DFT results

Formula & Space group & System & Theory & Remark & Result & measured \\
\hline
tetragonal Na2C2O4 & I41/amd & - & GGA-PBEsol & - & computed least direct gap 4.33 eV & - \\
monoclinic Bi2Sb2SeSTe4 & Cm & - & MACE-MPA-0 (machine-learned potential) & - & energy of formation -0.25 eV per atom & - \\
rock-salt BaS & Fm-3m & +1% biaxial strain in the (001) plane & r2SCAN meta-GGA & - & density 4.179 g/cm³; mean distance to the nearest neighbour 3.199 Å; shortest distance from Ba to its first shell of neighbours 3.199 Å; longest distance from Ba to its first shell of neighbours 3.243 Å; strain normal to the (001) plane -0.353 % & unstrained BaS (cubic, Fm-3m): density 4.3 g/cm³ (293 K) \\
AgPdAl2 & Fm-3m & (110) surface, 11.1 Å film & r2SCAN meta-GGA & - & density of states within about 0.2 eV of the Fermi level 0.267 states/eV per atom & - \\
hexagonal PtTe & P63/mmc & cell parameters taken from ZrTe & r2SCAN meta-GGA & - & Drude plasma energy (in the basal plane) 5.527 eV; resistivity times mean free path, ρλ (mean over directions) 9.743 10⁻¹⁶ Ω m²; resistivity times mean free path, ρλ (in the basal plane) 12.14 10⁻¹⁶ Ω m²; resistivity times mean free path, ρλ (along c) 6.983 10⁻¹⁶ Ω m² & - \\
cubic Zr8Nb3Zn5 & Pm-3m & NM calculation & r2SCAN meta-GGA & - & density 7.26 g/cm³; cohesive energy 4.64 eV/atom; states at Fermi level 0.79 per eV per atom & - \\
NiGaGe & F-43m & - & r2SCAN meta-GGA & - & energy of formation -0.27 eV per atom & - \\
cubic Co3As2O6 & I-43m & gap: HSE06, wavelength: 589, thickness: 500 & r2SCAN+U with independent particles and HSE06's gap, at long wavelengths & - & long-wave refractive index by independent particles 1.88; long-wave birefringence by independent particles 0.002 & - \\
tetragonal Li2CN2 & I4/mmm & -1.5% isotropic strain within the (001) plane & GGA-PBEsol & - & volume 11.4 Å³ per atom & unstrained Li2CN2 (I4/mmm): volume 11.78 Å³/atom (diffraction) \\
Zr5NiBi3 & P63/mcm & - & a learned potential, Reuss's bound at 300 K, on a structure that the potential relaxed and DFT didn't & - & Reuss bulk modulus at 300 K by a learned potential 111.7 GPa & - \\
In3PS2 & P3m1 & gap: HSE06, wavelength: 589, thickness: 500 & PBE with spin-orbit coupling, by independent particles and with the shift to HSE06's gap, where absorption reaches 1 per μm & - & photon energy at which absorption reaches 1 per μm with spin-orbit coupling 1.15 eV & - \\
hexagonal KLiWO4 & P63 & - & GGA-PBE & - & volume 18.6 Å³ per atom & - \\
NiAs-type NiTe & P63/mmc & - & r2SCAN+rVV10 & - & highest plasma frequency of any direction 6.14 eV; difference between the highest and the lowest plasma frequency 0.98 eV & - \\
tetragonal NbRh2Al & P4/mmm & - & WC & - & density of states within about 0.2 eV of the Fermi level 0.544 states/eV per atom; mean Fermi velocity 5.671 10⁵ m/s & - \\
AgSn3 & P-6m2 & - & PET-OMat-S (machine-learned potential) & - & lowest optical phonon at the zone centre (negative if imaginary) 22.58 cm⁻¹ & - \\
ScHfIr6B2 & P4/mmm & - & r2SCAN meta-GGA & - & density 16.50 g/cm³; energy above competing phases 135 meV/atom; cohesive energy 7.24 eV/atom; states at Fermi level 0.41 per eV per atom & - \\
monoclinic CoRuSb3As & C2/m & - & r2SCAN meta-GGA & - & density 8.47 g/cm³; energy above competing phases 47 meV/atom; cohesive energy 3.79 eV/atom & - \\
trigonal CdHgSeTe & P3m1 & - & DFT-LDA & - & energy of formation -0.29 eV per atom & - \\
Ga2InAs2Sb & I-4m2 & - & PET-OMAD-S (machine-learned potential) & without LO-TO splitting & top optical phonon 232 cm⁻¹ & - \\
Ra2CoMoO6 & Fm-3m & - & r2SCAN+U & - & density 8.39 g/cm³; energy above competing phases -18 meV/atom & - \\
ABW-type RbAlSiO4 & - & - & r2SCAN meta-GGA & without LO-TO splitting & top optical phonon 1131 cm⁻¹ & - \\
Ti3Hf & P63/mmc & on the lattice of Ti3Al & LAK & - & density of states within about 0.2 eV of the Fermi level 0.721 states/eV per atom & - \\
TlIn3Te6 & Pm & - & r2SCAN meta-GGA & - & volume 51.2 Å³ per atom & - \\
tetragonal SrBr2F & I4/mmm & - & r2SCAN+rVV10 & - & net moment 0.00 μB per atom & - \\
monoclinic In3Ga2AlSb6 & Cm & - & MACE-MPA-0 (machine-learned potential) & - & shear modulus (Hill average) 21.11 GPa; Young's modulus (Hill average) 54.79 GPa; Poisson's ratio (Hill average) 0.298; Vickers hardness (empirical estimate) 3.188 GPa; longitudinal speed of sound in a polycrystal 3.743 km/s; transverse speed of sound in a polycrystal 2.009 km/s & - \\
NbVO3(OH) & Cc & - & r2SCAN+rVV10 & - & volume 9.9 Å³ per atom & - \\
Tl2In2Te3 & R-3m & - & r2SCAN+rVV10 & - & density 6.71 g/cm³; cohesive energy 2.86 eV/atom; states at Fermi level 0.11 per eV per atom & - \\
orthorhombic Cu3Se2 & Cmm2 & -2.4% isotropic strain within the (001) plane & vdW-DF-C09 & - & computed band gap 0.00 eV & - \\
Pb2YAgSe4 & C2/m & - & r2SCAN meta-GGA & - & energy of formation -1.02 eV per atom & - \\
hexagonal close-packed Li & - & under uniaxial strain of -1.5% in the [0001] direction & r2SCAN meta-GGA & doubtful: the k-mesh, or the interpolation on it, may be too coarse & energy relative to the unstrained cell 0.750 meV/atom; uniaxial stress, positive in tension -0.395 GPa & - \\
rhombohedral Mn5O8 & R-3m & double counting: following, kelvin: 600 & PBEsol+DMFT at 600 K, paramagnetic & probably too wide & paramagnet's gap by DMFT 2.6 eV & - \\
Cs2PdPt & Amm2 & - & r2SCAN+rVV10 & - & density 6.78 g/cm³; cohesive energy 3.02 eV/atom; states at Fermi level 0.20 per eV per atom & - \\